Simulation summary

* orthorhombic Bi$_{2}$InS$_{4}$ (Pbam): r2SCAN energy above the convex hull 122 meV per atom, crystal binding energy relative to isolated atoms 3.09 eV atom⁻¹, N(E$_{F}$) 0.42 per eV per atom, γ$_{bare}$ 6.93 mJ/(mol K²), crystal density 6.34 g/cm³, ΔH$_{f}$ (incl. SOC) -0.365 eV atom⁻¹
* YSc2Cu3 (P4/mmm): r2SCAN energy above the convex hull 16 meV per atom, crystal binding energy relative to isolated atoms 4.22 eV atom⁻¹, N(E$_{F}$) 0.60 per eV per atom, γ$_{bare}$ 8.46 mJ/(mol K²), crystal density 5.64 g/cm³
* CeFe2Al10 (Cmcm, orthorhombic): r2SCAN energy above the convex hull 0.0 meV per atom, crystal binding energy relative to isolated atoms 4.09 eV atom⁻¹, N(E$_{F}$) 0.25 per eV per atom, γ$_{bare}$ 7.5 mJ/(mol K²), crystal density 4.27 g/cm³; vs measured: Sommerfeld coefficient 14 mJ/(mol K²) (towards 0 K, from the heat capacity, on a polycrystal)
* tetragonal CuP$_{2}$Pa (I4/mmm): r2SCAN energy above the convex hull 42 meV per atom, crystal binding energy relative to isolated atoms 5.12 eV atom⁻¹, N(E$_{F}$) 0.68 per eV per atom, γ$_{bare}$ 6.36 mJ/(mol K²), crystal density 8.74 g/cm³, ΔH$_{f}$ (incl. SOC) -0.870 eV atom⁻¹
* orthorhombic CaPt$_{5}$Sb$_{2}$ (Immm): r2SCAN energy above the convex hull 137 meV per atom, crystal binding energy relative to isolated atoms 4.94 eV atom⁻¹, N(E$_{F}$) 0.74 per eV per atom, γ$_{bare}$ 14.08 mJ/(mol K²), crystal density 13.34 g/cm³, ΔH$_{f}$ (incl. SOC) -0.456 eV atom⁻¹
* K2V3MoF12 (R-3m): r2SCAN+U energy above the convex hull 30 meV per atom, N(E$_{F}$) 0.08 per eV per atom, γ$_{bare}$ 3.4 mJ/(mol K²), crystal density 3.03 g/cm³
* monoclinic NiPd$_{2}$Y$_{6}$ (P2$_{1}$/c): r2SCAN energy above the convex hull 50 meV per atom, crystal binding energy relative to isolated atoms 4.63 eV atom⁻¹, N(E$_{F}$) 0.89 per eV per atom, γ$_{bare}$ 18.99 mJ/(mol K²), crystal density 5.62 g/cm³
* SrPt2AlSn (P21/m): r2SCAN energy above the convex hull 76 meV per atom, crystal binding energy relative to isolated atoms 4.93 eV atom⁻¹, N(E$_{F}$) 0.56 per eV per atom, γ$_{bare}$ 6.65 mJ/(mol K²), crystal density 9.58 g/cm³, ΔH$_{f}$ (incl. SOC) -0.902 eV atom⁻¹